Simulation summary

| formula | space group | case | theory | computed band gap [eV] | lab value |
|---|---|---|---|---|---|
| tetragonal BiOBr | - | -4.5% biaxial (001) strain at constant perpendicular cell length | HSE06+D3 | 3.48 | unstrained BiOBr (P4/nmm): band gap = 2.83 eV (powder, diffuse reflectance) |
| CeCuAl | P-62m | - | r2SCAN meta-GGA | 0.00 | - |
| cubic CoZrF6 | - | - | r2SCAN meta-GGA | 1.87 | - |
| K6O2S | No. 162 | at p = 1.5 GPa | PBEsol0 | 2.86 | - |